First-principles data

Hf in Fm-3m was studied in LDA, where its volume equals 20.8 Å³ per atom. In the lab, Hf (P63/mmc) shows a volume of 22.35 Å³/atom (diffraction). Within rev-vdW-DF2, tetragonal Ga<sub>2</sub>MgTe<sub>4</sub> in I-42m is found to have a density of 4.98 g/cm³ and an energy above competing phases of 14 meV/atom. rock salt scandium monosulfide in Fm-3m (under 2.5 GPa) was studied in TPSS, where its volume equals 17.3 Å³ per atom. Experimentally, ScS (Fm-3m) at ambient pressure has a volume of 17.23 Å³/atom (diffraction). Within r2SCAN+U, monoclinic Fe<sub>7</sub>Ca<sub>3</sub>O<sub>13</sub> in Cm is found to have a density of 3.34 g/cm³ and an energy above competing phases of 109 meV/atom. monoclinic FeNi<sub>3</sub>O<sub>4</sub> in C2/m was studied in r2SCAN+U, where its net magnetic moment equals 0.00 μB per atom. Within r²SCAN, wurtzite CdS in P63mc is found to have an electronic permittivity by r2SCAN of 5.40. Experiment gives it an electronic permittivity of 5.4 (wurtzite). Within r2SCAN+rVV10, for the best-conducting or the mean polarisation, tetragonal In<sub>2</sub>PdMg<sub>2</sub> in I4/mmm is found to have an energy of the lowest plasmon for the best-conducting or the mean polarisation of 11.36 eV. Within HSE, orthorhombic NiSrO<sub>2</sub> in Cmcm is found to have a calculated band gap of 2.54 eV. Within r²SCAN, hexagonal ordered Na<sub>0.5</sub>Li<sub>0.5</sub>O in P6<sub>3</sub>/mmc is found to have a static dielectric constant of 6.0. rhombohedral silicon hexaboride (SiB<sub>6</sub>) in R-3m was studied in r²SCAN, where its formation energy equals 0.05 eV per atom. Experimentally, SiB6 (phase not stated) has a formation enthalpy of -122 kJ/mol, or -0.181 eV/atom. Within GGA-PBEsol, tetragonal ordered MoGe<sub>0.5</sub>Si<sub>1.5</sub> in P4mm is found to have a resistivity times mean free path, ρλ (in the basal plane) of 61.65 10⁻¹⁶ Ω m², a resistivity times mean free path, ρλ (along c) of 43.74 10⁻¹⁶ Ω m², a Poisson's ratio (Hill average) of 0.169, a longitudinal speed of sound in a polycrystal of 7.929 km/s, a transverse speed of sound in a polycrystal of 5.005 km/s and an elastic Debye temperature of 686.1 K. Within LDA, half-Heusler IrTiSb is found to have a mean electron effective mass of 0.61 electron masses. Within r²SCAN, trigonal ScYN<sub>2</sub> in P3m1 is found to have a hole mass (harmonic mean over directions) of 0.461 m_e. Mg2RhH6 in Fm-3m was studied in linear response in PBEsol, where its electron-phonon coupling λ equals 1.26. orthorhombic Pd<sub>2</sub>Ir<sub>3</sub>PaTh<sub>2</sub> in Cmcm was studied in r²SCAN, where its density equals 15.02 g/cm³, its energy above competing phases equals 21 meV/atom, its cohesive energy equals 6.95 eV/atom and its states at Fermi level equals 0.50 per eV per atom. Within r2SCAN+rVV10 with independent particles and HSE06's gap, at 589 nm, orthorhombic InScOCl<sub>2</sub> in Cmcm is found to have a birefringence at 589 nm, if that lies below the direct gap of 0.112 and a refractive index at 589 nm, if that lies below the direct gap of 2.20. cubic barium stannate in Pm-3m was studied in GW (G₀W₀@PBE), where its calculated smallest direct gap equals 2.610 eV. Experiment gives BaSnO3 (Pm-3m) a smallest direct gap of 3.57 eV (cubic perovskite, single crystal, 300 K, STEM-EELS). the holmium platinum germanide HoPt2Ge in P6_3/mmc was studied in GGA-PBE, where its density equals 13.85 g/cm³, its energy above competing phases equals 52 meV/atom and its states at Fermi level equals 0.46 per eV per atom. hexagonal AsTeCl in P6<sub>3</sub>mc was studied in vdW-DF-cx, where its density equals 5.00 g/cm³. hexagonal SnNaP in P6<sub>3</sub>mc was studied in derived from G₀W₀@HSE06, where its widening of HSE06's gap by G0W0 equals 0.32 eV. Within GFN1-xTB (tight binding), monoclinic AlGa<sub>3</sub>In<sub>2</sub>N<sub>6</sub> in Cm is found to have a volume of 14.1 Å³ per atom. A sheet of rhombohedral gallium(II) sulfide (GaS) in R-3m (1-layer) was studied in PBEsol+D3(BJ), where its cleavage energy equals 0.44 J/m². Within r2SCAN+rVV10, CsMn4As3 in P63/mmc is found to have a largest atomic moment of 4.10 μB, a magnetisation of 0.00 T and a lead of parallel spins over the best other order of -304 meV per magnetic atom. Ca2Fe2O5 in C2 was studied in r2SCAN+U+rVV10, where its density equals 3.78 g/cm³ and its energy above competing phases equals 116 meV/atom. Measurements on Ca2Fe2O5 (orthorhombic, Pnma) find a density of 4026 kg/m³ (X-ray density). Within WC, B2 rhodium aluminide in Pm-3m (-1.5% strain applied along the [111] axis) is found to have a density of states within about 0.2 eV of the Fermi level of 0.265 states/eV per atom, a mean Fermi velocity of 5.228 10⁵ m/s, an energy relative to the unstrained cell of 2.846 meV/atom and a uniaxial stress, positive in tension of -4.824 GPa. Within r2SCAN+rVV10, Y3Ru2Ge3 in Cmcm is found to have a density of 7.17 g/cm³, an energy above competing phases of 4 meV/atom, a cohesive energy of 5.68 eV/atom and a states at Fermi level of 0.38 per eV per atom. Within r²SCAN, the W-Mo-Cu-Al compound WMoCuAl5 in P4/mmm is found to have a lowest optical phonon at the zone centre (negative if imaginary) of 100.2 cm⁻¹. Within GGA-PBEsol, TiMo2B6 in R-3m is found to have a calculated band gap of 0.00 eV. tetragonal MoNbAgO<sub>6</sub> in P-42<sub>1</sub>m (gap: HSE06, wavelength: 589, thickness: 500) was studied in r²SCAN, where its calculated Kane energy of the transition across the least direct gap equals 0.00 eV. tetragonal VNbZr<sub>2</sub>Sb<sub>2</sub> in P-4m2 was studied in r²SCAN, where its largest atomic moment equals 0.95 μB, its magnetisation equals 0.00 T, its size of the spin polarisation at Fermi level equals 0.0 % and its lead of parallel spins over the best other order equals -9.6 meV per magnetic atom. Within GGA-PBEsol, trigonal TcTi<sub>3</sub>C<sub>2</sub>As<sub>2</sub> in P3m1 is found to have a volume of 12.8 Å³ per atom. rhombohedral Y<sub>3</sub>LaO<sub>6</sub> in R3 was studied in r²SCAN, where its calculated smallest direct gap equals 5.112 eV.